Simulation summary

According to DFT (r2SCAN), Ga7P3As2Sb2 [R3m] (remark: without LO-TO splitting) has a maximum zone-center phonon frequency (no LO-TO splitting) of 366 cm^-1.

Measurements on La3Co2Sn7 (Cmmm) find a volume of 24.28 Å³/atom (diffraction). According to DFT-PBEsol, the La-Co-Sn compound La₃Co₂Sn₇ [#65] has an atomic volume of 23.8 Å³ per atom.

According to SevenNet-0 (machine-learned potential), the cesium potassium lanthanum iodide CsK₂LaI₆ [#146] has an atomic volume of 56.1 Å³ per atom.

At the DFT (r2SCAN) level, the magnesium platinum germanide Mg₂Pt₃Ge [#166] shows an absolute value of the nuclear quadrupole coupling constant of germanium of 33.4 MHz and a highest pure quadrupole resonance frequency of germanium of 5.56 MHz.

According to DFT (r2SCAN), Y₂Si₂S₇ [#12] has a lowest Γ-point phonon frequency excluding acoustic modes (imaginary reported as negative) of -154.1 cm^-1, a direction-averaged optical dielectric constant of 5.434 and a polarization-averaged long-wavelength refractive index of 2.331.

At the DFT (r2SCAN) level, the calcium cadmium oxide Ca₄CdO₅ [#12] shows an E_hull of 0.0 meV/atom, a cohesive energy (E_coh) of 5.20 eV per atom and a density of 4.31 g/cc.

According to DFT (r2SCAN), the Ta-W-Al compound Ta₆WAl [#200] has a 5d orbital population per Ta atom (occupied states) of 4.0, a normalized first moment of the occupied Ta 5d projected density of states about E_F of -1.98 eV, a 5d orbital population per W atom (occupied states) of 4.9, a normalized first moment of the occupied W 5d projected density of states about E_F of -2.09 eV, a 3p orbital population per Al atom (occupied states) of 2.4 and a normalized first moment of the occupied Al 3p projected density of states about E_F of -2.89 eV.

At the r2SCAN+rVV10 level, NiAs-type vanadium monotelluride shows a maximum local magnetic moment of 2.52 Bohr magnetons, a magnetisation μ_0M of 0.00 T and an energy of the lowest non-ferromagnetic order relative to the ferromagnetic state of -159 meV per magnetic atom.